A (010) surface slab of RhCu5 (roughly 7 angstroms thick) was studied in PBEsol, where its lattice parameter a equals 5.098 Å, its unit-cell parameter b equals 7.964 Å, its mean NN distance equals 2.493 Å and its thickness between the outermost atoms equals 5.446 Å.
Within r²SCAN, Co2Pt6Ni (space group Fmmm) is found to have a lattice parameter a of 3.843 Å, a unit-cell parameter b of 11.34 Å, a cell parameter along the c axis of 11.54 Å, a ρ_calc of 17.78 g cm⁻³ and a mean NN distance of 2.601 Å.
Y8Ni (space group P-62m) was studied in PBEsol, where its lattice parameter a equals 8.990 Å, its cell parameter along the c axis equals 3.602 Å, its ρ_calc equals 5.071 g cm⁻³ and its mean NN distance equals 3.076 Å.
MgCd4S2Se3 (space group R3m) (-4.5% [0001] uniaxial strain) was studied in r²SCAN, where its lattice parameter a equals 4.291 Å, its cell parameter along the c axis equals 49.67 Å, its ρ_calc equals 4.873 g cm⁻³, its mean NN distance equals 2.558 Å, its shortest Mg–X distance (X in the first shell) equals 2.534 Å and its maximum distance from Mg to its first-shell neighbors equals 2.538 Å.
Within HSE06, an iron dopant on a magnesium site (site 2 of 3) in wadsleyite (Mg2SiO4) (space group Imma) (substituted fraction x = 1/16) is found to have a lattice parameter a of 5.724 Å, a unit-cell parameter b of 11.43 Å, a cell parameter along the c axis of 8.255 Å, an average distance from the dopant site to its 6 nearest neighbors of 2.126 Å and a relative change in volume per atom of 0.393 %.
Within r²SCAN, Mg3ZnSe4 (space group Amm2) (-2% isotropic strain within the (010) plane) is found to have a lattice parameter a of 4.117 Å, a unit-cell parameter b of 10.36 Å, a cell parameter along the c axis of 9.759 Å, a ρ_calc of 3.625 g cm⁻³, a mean NN distance of 2.492 Å and a shortest Se–X distance (X in the first shell) of 2.444 Å.
Within r²SCAN, Co4PtNi (space group P6/mmm) (at a pressure of 12 GPa) is found to have a lattice parameter a of 3.974 Å, a cell parameter along the c axis of 4.912 Å, a ρ_calc of 12.10 g cm⁻³, a mean NN distance of 2.348 Å, a shortest Co–X distance (X in the first shell) of 2.294 Å and a maximum distance from Co to its first-shell neighbors of 2.627 Å.
When Zr2Ni (I4/mcm) is measured, a = 6.49, c = 5.27 Å (CuAl2 type). Within r2SCAN+rVV10, CuAl2-type Zr2Ni is found to have a lattice parameter a of 6.456 Å and a cell parameter along the c axis of 5.219 Å.
In the lab, IrSi3 (P63mc) shows a = 4.35, c = 6.63 Å (hexagonal). Within vdW-DF-cx, IrSi3 (space group P63mc) is found to have a lattice parameter a of 4.766 Å and a cell parameter along the c axis of 6.288 Å.
At (space group Cmce) was studied in HSE06+D3, where its lattice parameter a equals 8.069 Å, its unit-cell parameter b equals 4.740 Å, its cell parameter along the c axis equals 10.01 Å, its ρ_calc equals 7.285 g cm⁻³, its mean NN distance equals 2.933 Å and its average spacing between neighboring layers equals 4.035 Å.
Within r²SCAN, a platinum dopant on a titanium site in B11 TiAu (substituted fraction x = 1/16) is found to have a lattice parameter a of 3.330 Å, a cell parameter along the c axis of 6.072 Å, an average distance from the dopant site to its 14 nearest neighbors of 3.011 Å and a relative change in volume per atom of 0.029 %.
In the lab, Er3Al5O12 (Ia-3d) shows a = 11.983 Å (295 K, diffraction). erbium aluminum garnet (Er3Al5O12) was studied in AM05, where its lattice parameter a equals 11.939 Å.
Within r²SCAN, Rb2CdCl2Br2 (space group I4/mmm) is found to have a lattice parameter a of 5.249 Å, a cell parameter along the c axis of 16.96 Å, a ρ_calc of 3.652 g cm⁻³ and a mean NN distance of 2.894 Å.
Experiment gives Be2PN3 (Cmc21) a = 8.461, b = 4.878, c = 4.569 Å (powder X-ray diffraction, on the paper's own axes). Be2PN3 (space group Cmc21) (at a pressure of 10 GPa) was studied in r²SCAN, where its lattice parameter a equals 8.313 Å, its unit-cell parameter b equals 4.806 Å, its cell parameter along the c axis equals 4.507 Å, its ρ_calc equals 3.357 g cm⁻³ and its mean NN distance equals 1.643 Å.
MoCo3NiSi7 (space group Pmm2) was studied in r²SCAN, where its lattice parameter a equals 3.745 Å, its unit-cell parameter b equals 7.684 Å, its cell parameter along the c axis equals 5.436 Å, its ρ_calc equals 5.605 g cm⁻³ and its mean NN distance equals 2.305 Å.
Within r²SCAN, Rh substituting for Ir (next to 6 Ga and 7 Ir) in Ir2Ga (space group P2/m) (1 in 16) is found to have a lattice parameter a of 4.616 Å, a unit-cell parameter b of 2.803 Å, a cell parameter along the c axis of 6.577 Å, an average distance from the dopant site to its 13 nearest neighbors of 2.761 Å and a relative change in volume per atom of -0.150 %.
Within r²SCAN, Ru3RhAl4 (space group Fmmm) is found to have a lattice parameter a of 5.950 Å, a unit-cell parameter b of 5.953 Å, a cell parameter along the c axis of 11.95 Å, a ρ_calc of 8.067 g cm⁻³, a mean NN distance of 2.575 Å and a mean nearest-neighbour (NN) distance of rhodium for a coordination number of 8 of 2.583 Å.
Within r²SCAN, Au substituting for Ru in Sc4RuZnGa2 (space group R-3m) (1 in 4) is found to have a lattice parameter a of 4.682 Å, a cell parameter along the c axis of 22.91 Å, an average distance from the dopant site to its 8 nearest neighbors of 2.892 Å and a relative change in volume per atom of 1.427 %.
Within r²SCAN, Ca3PdCu (space group P21/m) is found to have a lattice parameter a of 7.905 Å, a unit-cell parameter b of 4.227 Å, a cell parameter along the c axis of 8.348 Å, a ρ_calc of 3.702 g cm⁻³, a mean NN distance of 2.880 Å and an angle β between the conventional lattice vectors a and c of 111.0 °.
Within vdW-DF2, CsCdInTe3 (space group C2/c) is found to have a lattice parameter a of 13.139 Å, a unit-cell parameter b of 13.139 Å, a cell parameter along the c axis of 25.347 Å and a β angle of 97.45 °.
Within HSE06+D3, TiZr3SSe7 (space group P3m1) (+1.2% isotropic strain within the (0001) plane) is found to have a lattice parameter a of 3.751 Å, a cell parameter along the c axis of 24.78 Å, a ρ_calc of 4.985 g cm⁻³, a mean NN distance of 2.638 Å, a shortest Ti–X distance (X in the first shell) of 2.591 Å and a maximum distance from Ti to its first-shell neighbors of 2.591 Å.
FrPdH2 (space group Cmcm) was studied in r²SCAN, where its lattice parameter a equals 5.883 Å, its unit-cell parameter b equals 11.56 Å, its cell parameter along the c axis equals 5.456 Å, its ρ_calc equals 5.934 g cm⁻³, its mean NN distance equals 2.110 Å and its mean nearest-neighbour (NN) distance of palladium for a coordination number of 4 equals 1.766 Å.
NbNiSn (space group F-43m) was studied in r²SCAN, where its lattice parameter a equals 5.974 Å, its ρ_calc equals 8.423 g cm⁻³ and its mean NN distance equals 2.587 Å.
When NbPdSi (Pnma) is measured, a = 6.43, b = 3.767, c = 7.444 Å (Guinier powder X-ray diffraction, on the paper's own axes). Within r²SCAN, NbPdSi (space group Pnma) (-1.2% isotropic strain within the (010) plane) is found to have a lattice parameter a of 6.387 Å, a unit-cell parameter b of 3.807 Å, a cell parameter along the c axis of 7.363 Å, a ρ_calc of 8.438 g cm⁻³, a mean NN distance of 2.490 Å and a shortest Pd–X distance (X in the first shell) of 2.404 Å.